Calculations on Li4FeZrO6 in C2, #5 with r2SCAN+U yield an electron effective mass for density of states calculations of 4.9 mₑ, an effective density of states for electrons at room temperature of 2.7e+20 cm^-3, an energy of the next same-spin conduction band above the lowest conduction band of 1.46 eV, an effective mass of a hole (m*h) of 2.5 mₑ, a valence-band density-of-states effective mass of 3.9 mₑ and an effective DOS Nv (T = 300 K) of 1.9e+20 cm^-3. Calculations on Rb3InSi5O12(OH)2 in Cc, #9 with DFT (r2SCAN) yield a single-crystal elastic constant C46 of -7.9 GPa. Calculations on amorphous arsenic-selenium-sulfur (33 at.% As, 53 at.% Se and 14 at.% S) with r2SCAN+rVV10 (remark: a learned potential made the glass; this method failed its lab check; its conductivities tend to be low) yield a κAF(300 K) of 0.150 W m-1 K-1 and a thermal diffusivity coefficient at room temperature of 0.110 mm²/s. With DFT (r2SCAN), we obtain for La5Ir3Al2 in I213, #199 (remark: metallic, and in good metals electrons carry most of the heat) a B/G of 3.31, a speed of longitudinal sound waves of 3.45 km/s, a transverse speed of sound of 1.60 km/s, a mean acoustic wave velocity of 1.81 km/s, a Debye temperature of 183 K and a κ_min of 0.43 W m-1 K-1. With r2SCAN+rVV10 with HSE06 band edges, we obtain for P-3m1 ZrS2(0001) on R-3c AlF3(0001) a valence band step from AlF3 to ZrS2 of 7.63 eV and a conduction band step from AlF3 to ZrS2 of -1.44 eV. With r2SCAN + spin-orbit coupling, we obtain for holes in PrOI in P4/nmm a thermoelectric power at room temperature and a carrier density of 1e+18 cm⁻³ of 560 uV/K, a thermoelectric power at room temperature and a carrier density of 1e+19 cm⁻³ of 366 uV/K, a thermoelectric power at room temperature and a carrier density of 1e+20 cm⁻³ of 195 uV/K and a thermoelectric power at room temperature and a carrier density of 1e+21 cm⁻³ of 64 uV/K. With DFT (PBEsol), we obtain for BeGeSb2 (110) in I-42d, #122 (4.1 Å film) a conduction band minimum below the vacuum level of 4.5 eV. Calculations on BaBiAs2 in C2/m with r2SCAN+rVV10 yield a single-crystal elastic constant C44 of 13.1 GPa, a single-crystal elastic constant C55 of 30.2 GPa, a single-crystal elastic constant C66 of 25.6 GPa, a single-crystal elastic constant C15 of 4.0 GPa, a single-crystal elastic constant C25 of 0.6 GPa and a single-crystal elastic constant C35 of -1.7 GPa. Calculations on CAuClSe in Cmcm, #63 (-1.5% biaxial strain in the (010) plane, other dimensions held) with r2SCAN0 yield a calculated energy gap of 3.8 eV. With hybrid DFT (HSE06), we obtain for CeMnH5 in Cmcm a calculated energy gap of 1.3 eV. Calculations on ordered Cs0.25Li0.75Pt2Al4 in R-3m, #166 with DFT (r2SCAN) yield an enthalpy of formation of -0.9 eV/atom. Calculations on CsRu(NH3)6(ClO4)2Cl2 in R-3, #148 with r2SCAN+rVV10 yield a local magnetic moment on Ru of 0.72 μ_B. With hybrid DFT (HSE06), we obtain for TaP (tantalum phosphide) in I41md, #109 a calculated energy gap of 0.0 eV. Measurements on it find a band gap of 0 eV (metallic, no gap). Calculations on ThMn2Pt3Sb3 in Imm2, #44 with DFT (r2SCAN) yield a largest local moment of 4.29 μ_B, a μ_0M_s of 0.52 T, an abs((N_↑ − N_↓)/(N_↑ + N_↓)) at EF of 82 % and an energy advantage of parallel spin alignment over the best alternative arrangement of 43 meV per magnetic atom. With r2SCAN+D3(BJ), we obtain for TiSn2NbTe8 in P3m1 a C33 of 27.02 GPa, a C44 of 9.71 GPa and a Hill-averaged Poisson ratio of 0.267. With RPA@r2SCAN, we obtain for AlB2-type TaB2 in P6/mmm (remark: doubtful: it includes the strain energy of another functional's geometry) an enthalpy of formation of -0.7 eV/atom. As measured, it has a formation enthalpy of -209.2 kJ/mol (hexagonal, 298 K).